For rhodium, the first ionization potential is 720 kJ/mol.

Palladium's first ionization potential is 804 kJ/mol.

In the gas phase, silver has a first ionization potential of 731 kJ/mol as a free atom.

Cadmium has a first ionization potential of 868 kJ/mol.

In the gas phase, indium has a first ionization potential of 558 kJ/mol as a free atom.

Tin has a first ionization potential of 709 kJ/mol.